rhombohedral Sb (R-3m)
functional: r²SCAN+rVV10
remark: without LO-TO splitting
top optical phonon: 153 cm⁻¹
experimental value: highest zone-centre phonon = 149.2 cm⁻¹ (rhombohedral beta-phase (grey arsenic type), Raman spectroscopy)

Bi2 Ce1 Cu3 (P-3m1)
functional: DFT-HSE06
energy of formation: -0.28 eV per atom

Ba2 Bi1 O6 Sc1 (R-3), with the lattice vectors of Pb2ScBiO6
functional: DFT-r2SCAN
calculated band gap: 2.65 eV

Ni3 Ti4 V1 (P4/mmm)
functional: DFT-r2SCAN
mean Bader basin volume (Ti): 10.8 Å³
mean Bader basin volume (V): 17.1 Å³
mean Bader basin volume (Ni): 17.0 Å³

Hf1 Lu2 Mg1 O6 (R-3)
functional: DFT (LDA)
remark: doubtful
hole mass (harmonic mean over directions): 4.250 m_e

La3 Sb1 Te2 (P-3m1)
functional: r²SCAN+rVV10
permittivity at 633 nm (ε1): 6.0
permittivity at 633 nm (ε2): 4.7

Ag1 Ba1 S3 Sc1 (Pnma), Ba-site K (K_{Ba}), Δμ at the growth limit of lowest defect ΔH_f
functional: r²SCAN with HSE06 band edges
formation energy with Fermi level at valence band top (charge 0): 0.71 eV
formation energy with Fermi level at valence band top (charge -1): 0.75 eV

Ca2ScPt7P3 (I-4m2), (001) surface
functional: DFT-r2SCAN
surface energy: 1.30 J/m²